Experimental results

Researchers measured CuC4O8N10H12 (P21/c, Z = 2, 296 K, diffraction) and found that its unit-cell volume is 659.6 Å³, or 9.42 Å³ per atom. When PrTe2Se (Cmcm, 16 atoms per cell, diffraction) is measured, the unit-cell volume is 454.9 Å³, or 28.43 Å³ per atom. Researchers measured ScNiSn (P-62m, Z = 3) and found that its unit-cell volume is 158.7 Å³, or 17.63 Å³ per atom. When Po (simple cubic, Pm-3m, 1 atom, 298 K, structure marked as uncertain) is measured, the unit-cell volume is 37.26 Å³, or 37.26 Å³ per atom.